Simulation summary

With DFT-r2SCAN, we obtain for filled skutterudite CeFe4P12 a polycrystalline shear modulus G of 146 GPa, an isotropic modulus of elasticity E of 342 GPa, an isotropic Poisson's ratio of 0.168, an elastic tensor component C11 of 379 GPa, an elastic tensor component C12 of 68.0 GPa and an elastic tensor component C13 of 68.0 GPa.
Experimentally, CaGe2O5 (P1) has a volume of 11.28 Å³/atom (diffraction). Calculations on titanite-type CaGe2O5 (C2/c) with r2SCAN+rVV10 yield a volume per atom of 11.3 Å^3/atom.
With r2SCANh, we obtain for Cd7 Cu16 O32 Pd1 (I-4) a volume per atom of 10.5 Å^3/atom.
With r2SCAN+U, we obtain for F6 Mn1 Rb2 (Fm-3m) a rubidium electric field gradient (V_zz) of 0.00 ×10²¹ V/m², a manganese electric field gradient (V_zz) of 0.00 ×10²¹ V/m², a fluorine electric field gradient (V_zz) of 12.7 ×10²¹ V/m² and a F quadrupolar asymmetry parameter η_Q of 0.00.
With DFT-r2SCAN, we obtain for Li3LaBi2 (P-3m1) a density-of-states mass of conduction electrons of 0.96 m_e, an effective DOS N_c (T = 300 K) of 2.4e+19 per cm³, a CB1–CB2 separation of 1.00 eV, a hole effective mass of 0.35 m_e, a m_dh* of 1.1 m_e and an effective density of states in the valence band at 300 K of 2.7e+19 per cm³.
In the lab, unstrained CuSbS2 (Pnma) shows a smallest direct gap of 1.45 eV (powder, diffuse reflectance). With N12-SX, we obtain for chalcostibite CuSbS2 ((100) in-plane biaxial strain of +2.4%) a calculated E_g (direct) of 1.383 eV.
With DFT-r2SCAN, we obtain for CsHgF4 (C2/c) an energy above the hull (EAH) of 13 meV atom⁻¹, a cohesion energy of 2.69 eV per atom, a mass per unit volume of 5.58 g/cm³ and an energy of formation including the spin-orbit interaction of -1.922 eV per atom.
With DFT-HSE06, we obtain for C on O's site next to In on Hf's site in monoclinic HfO2 (P21/c) (remark: the host may rearrange around C_O–In_Hf(+2)) a metastable ε(2+/+) − E_v of 3.14 eV and a metastable E_c − ε(2+/+) of 2.55 eV.